HSE06 + spin-orbit coupling predicts that conduction electrons in ZnAu2F8 (#14) has a maximum PF/τ at 300 K of 18 ×10¹⁰ W/(m K² s), a maximum PF/τ at 600 K of 36 ×10¹⁰ W/(m K² s) and a maximum PF/τ at 900 K of 43 ×10¹⁰ W/(m K² s).

r2SCAN meta-GGA gives Au a volume per atom of 18 Å³/atom. In experiments on Au (Fm-3m), the volume is 16.88 Å³/atom (293 K, diffraction).